{"formula": "Sr2Mg0.5Ca0.5WO6", "sg": "I4/m, No. 87", "case": "randomly substituted solid solution", "xc": "DFT (r2SCAN)", "remark": "The cell didn't keep the structure that is given, since the atoms of one kind of site moved 0.32 Å together, so its values are those of a distorted form", "mean lengths of the given structures bonds (Mg–O) [Å]": 2.11, "mean lengths of the given structures bonds (Ca–O) [Å]": 2.25}
{"formula": "cubic YbCo4P12", "sg": "Im-3, No. 204", "xc": "DFT (r2SCAN)", "unscreened plasma energy of free electrons [eV]": 2.49, "sunlight absorbed by an opaque piece [%]": 57, "daylight through a 10 nm film [%]": 31, "mean interband ε2 from 800 to 2500 nm": 15}
{"formula": "tetragonal Pd5Cu4Ag", "sg": "P4/mmm, No. 123", "xc": "DFT (r2SCAN)", "colour CIELAB (L*)": 82, "colour CIELAB (a*)": 1, "colour CIELAB (b*)": 4, "colour CIELAB (C*)": 4}
{"formula": "NiCl2", "sg": "P63mc", "case": "Te substituting for Cl (site 2 of 2), 1 in 16", "xc": "DFT-LDA", "remark": "doubtful: it includes the strain energy of another functional's geometry", "substitution energy [eV]": 2.0}
{"formula": "tetragonal MnBi2S4", "sg": "I4_1/amd, No. 141", "xc": "hybrid DFT (HSE06)", "computed widest gap near the Fermi level [eV]": 2.094, "computed gap between filled and empty levels [eV]": 2.094, "largest spin moment on one atom [μB]": 4.333}
{"formula": "LaScGaAl", "sg": "F-43m", "xc": "DFT (r2SCAN)", "nearest neighbours (La–Ga) [Å]": 3.11, "nearest neighbours (Sc–Al) [Å]": 3.11, "nearest neighbours (Sc–Ga) [Å]": 3.11}
{"formula": "Fm-3m ScSe(100) on Cmcm Gd3NbO7(010)", "xc": "r2SCAN+rVV10 with HSE06 band edges", "remark": "this method failed a lab check: a barrier's change between two metals on one substrate; 4f levels left out", "electron barrier [eV]": 0.83, "hole barrier [eV]": 3.43}
{"formula": "amorphous Ta0.52Zr0.48O2.26", "xc": "r2SCAN+rVV10", "remark": "a learned potential made the glass", "density [g/cm³]": 6.840, "Young's modulus [GPa]": 111.139, "mean coordination of the cations": 6.141, "mean bond length [Å]": 2.051, "formation energy [eV/atom]": -3.310}
{"formula": "rhombohedral Bi2SnTe4(0001) surface", "sg": "R-3m, No. 166", "case": "terminated by Te over Bi, from the bulk band edges", "xc": "r2SCAN+rVV10", "surface electron affinity [eV]": 4.3}
{"formula": "tetragonal Li3AuO2", "sg": "P4_2/mnm, No. 136", "xc": "DFT (r2SCAN)", "energy of formation [eV/atom]": -1.5}
{"formula": "Cu4Pd2Co8NiPt", "sg": "I4/mmm", "xc": "DFT (r2SCAN)", "net moment [μB/atom]": 1.1}
{"formula": "Zr5Ir3", "sg": "P63/mcm", "case": "Hf substituting for Zr (8-fold site), 1 in 20", "xc": "r2SCAN+SOC", "density of states within about 0.4 eV of the Fermi level [states/eV per atom]": 0.818}
{"formula": "tetragonal Cs2CaYbAs2", "sg": "P-4m2, No. 115", "xc": "r2SCAN+rVV10", "electrons per atom (filled shells, Cs 5p)": 5.9, "band centre from the Fermi level (filled shells, Cs 5p) [eV]": -11.12, "electrons per atom (filled shells, Yb 5d)": 1.6, "electrons per atom (filled shells, Yb 4f)": 13.9, "electrons per atom (filled shells, As 4s)": 1.6}
{"formula": "monoclinic Sr2AlGeP", "sg": "P2_1/m, No. 11", "case": "Mg_Al, growth conditions giving the lowest defect formation energy", "xc": "r2SCAN+rVV10 with HSE06 band edges", "formation energy with Fermi level in mid gap [eV]": 0.77}
{"formula": "orthorhombic cesium triborate", "sg": "P2_12_12_1, No. 19", "xc": "DFT (PBE)", "volume [Å³/atom]": 14, "expt.": "volume 13.49 Å³/atom (diffraction)"}
{"formula": "orthorhombic Pd3Au4(010) surface", "sg": "Immm, No. 71", "case": "3.9 Å thin film", "xc": "hybrid DFT (HSE06)", "remark": "doubtful: it includes the strain energy of another functional's geometry", "surface energy [J/m2]": 1.3}
{"formula": "Ti4Cu3Zn2", "sg": "C2/m", "xc": "DFT (r2SCAN)", "energy of formation [eV/atom]": -0.1}
{"formula": "trigonal Fr3Lu(PO4)2", "sg": "P-3m1, No. 164", "case": "O_i, growth conditions giving the lowest defect formation energy", "xc": "r2SCAN with HSE06 band edges", "formation energy with Fermi level in mid gap [eV]": 2.62}
{"formula": "K2Sc2Bi2Se", "sg": "I4/mmm", "xc": "r2SCAN+rVV10", "unscreened plasma energy of free electrons [eV]": 1.56, "least unscreened plasma energy over polarisations [eV]": 1.38, "lowest plasmon [eV]": 11.76, "sunlight absorbed by an opaque piece [%]": 64, "daylight through a 10 nm film [%]": 36, "width of hyperbolic range [eV]": 0.00}
{"formula": "tetragonal Na2CdSiS4", "sg": "I-4, No. 82", "xc": "r2SCAN shifted to the HSE06 gap", "refractive index at long wavelengths": 2.03, "electronic permittivity": 4.14, "refractive index at 589 nm": 2.11, "birefringence at long wavelengths": 0.028, "birefringence at 589 nm": 0.026, "Abbe number": 20}
{"formula": "tetragonal Hf2GeAs3", "sg": "P-4m2, No. 115", "xc": "hybrid DFT (HSE06)", "volume [Å³/atom]": 19}
{"formula": "HfI2Br2", "sg": "P2/c", "xc": "r2SCAN+rVV10", "quadrupole coupling size (I) [MHz]": 459, "highest NQR line (I) [MHz]": 134, "field gradient Vzz (Br) [×10²¹ V/m²]": 11.4, "field gradient's asymmetry (Br)": 0.43, "quadrupole coupling size (Br) [MHz]": 84.8, "highest NQR line (Br) [MHz]": 43.7}
{"formula": "monoclinic sodium antimony disulfide", "sg": "C2/c, No. 15", "case": "Sb_S", "xc": "r2SCAN with HSE06 band edges", "unpaired electrons (charge +3)": 0.00, "unpaired electrons (charge +1)": 0.00, "unpaired electrons (charge 0)": 1, "unpaired electrons (charge -1)": 0.00}
{"formula": "monoclinic Y2MoCrC3", "sg": "Cm, No. 8", "xc": "DFT (r2SCAN)", "mean Bader charge (Y) [e]": 1.73, "mean Bader charge (Mo) [e]": 0.82, "mean Bader charge (Cr) [e]": 1.01, "mean Bader charge (C) [e]": -1.76}
{"formula": "tetragonal FePt3Zn2", "sg": "P4/mmm, No. 123", "xc": "SOGGA", "net moment [μB/atom]": 0.6}
{"formula": "monolayer SiH stacked on monolayer lead iodide", "xc": "r2SCAN+rVV10", "binding energy [meV/Å²]": 6.62, "spacing [Å]": 2.89, "interface dipole [eV]": 0.0179}
{"formula": "tetragonal BiInOS2", "sg": "P4/nmm, No. 129", "xc": "BEEF-vdW", "energy of formation [eV/atom]": -0.8}
{"formula": "monoclinic C6H5NO3", "sg": "P2_1/m, No. 11", "case": "at 4 gigapascals", "xc": "HSE06+D3", "computed smallest direct gap [eV]": 3.828, "hole mass (harmonic mean over directions) [m_e]": 1.451}
{"formula": "rhombohedral Sr4SnO6", "sg": "R-3c, No. 167", "case": "p-type conduction", "xc": "HSE06+SOC", "remark": "The holes are so heavy that they may hop rather than move in bands, which the calculation assumes", "highest power factor over relaxation time (300 K) [×10¹⁰ W/(m K² s)]": 14, "highest power factor over relaxation time (600 K) [×10¹⁰ W/(m K² s)]": 16, "highest power factor over relaxation time (900 K) [×10¹⁰ W/(m K² s)]": 16}
{"formula": "monoclinic AgCuSnTe3", "sg": "P2_1/m, No. 11", "xc": "r2SCAN+rVV10", "volume [Å³/atom]": 26}
{"formula": "tetragonal ordered Cu3Ta0.5Nb0.5Te4", "sg": "P-4m2, No. 115", "xc": "r2SCAN+rVV10", "rms displacement along one axis at 0 K (Cu) [Å]": 0.049, "rms displacement along one axis at 0 K (Ta) [Å]": 0.031, "rms displacement along one axis at 0 K (Nb) [Å]": 0.035, "rms displacement along one axis at 0 K (Te) [Å]": 0.038}
{"formula": "BiIrSe", "sg": "P213", "case": "at 300 K", "xc": "DFT (r2SCAN)", "cubic forces at classical thermal displacements percent of harmonic": 13, "four phonon percent of heat carrying phonons scattering": 3, "tunnelling percent of conductivity": 1}